Crystal, Symmetry, Theory, Calculated electronic band gap [eV], measured
marcasite-type osmium diphosphide, "Pnnm, orthorhombic", B3PW91, 1.90, "optical gap 1.2 eV (at 300 K, by optical reflectance, on a polycrystal)"